PtGe₂S₂ (R3̄) by r2SCAN+rVV10 → V/N 20 Å3/atom
UBN (Cmcm) by DFT-r2SCAN → V/N 12 Å3/atom [measured: volume = 11.75 Å³/atom (diffraction)]
Pt₂LaSi₂ (P4/nmm) by DFT-r2SCAN → V/N 18 Å3/atom
BiTaLi₆O₈ (Fmm2), -3% uniaxial deformation along [010] by DFT-HSE06 → V/N 10 Å3/atom
YbKSe₂ (R3̄m) by r2SCAN+rVV10 → V/N 28 Å3/atom [measured: volume = 27.68 Å³/atom (293 K, diffraction)]
ZrCaSeO₆ (P312), (112̄0)-plane biaxial strain: -0.8% by DFT-HSE06 → V/N 13 Å3/atom
Rh₂Ni₂O₅ (R3̄m) by r2SCAN+U → V/N 10 Å3/atom
LiH₃NI (P2₁) by rev-vdW-DF2 → V/N 16 Å3/atom
MgLi₄As₂ (R3̄m) by HSE06+D3 → V/N 15 Å3/atom
NiTlAsO₄ (R3̄) by r2SCAN+U → V/N 16 Å3/atom
Sc3In3Sb2Te4 (P-1) by DFT-r2SCAN → V/N 29 Å3/atom
CuSc₃ (Pnma) by DFT-r2SCAN → V/N 21 Å3/atom
ordered Cd₀.₂₅Zn₀.₇₅Se (P2₁) by r2SCAN+rVV10 → V/N 24 Å3/atom
PtSe₂ (Fd3̄m) by DFT (LDA) → V/N 23 Å3/atom [measured: PtSe2 (P-3m1): volume = 20.18 Å³/atom (diffraction)]
Al₂CaGe₂O₈ (P3̄) by r2SCAN+D3(BJ)-ATM → V/N 14 Å3/atom
CaNa₄Ge₂Se₆ (C2) by r2SCAN+rVV10 → V/N 25 Å3/atom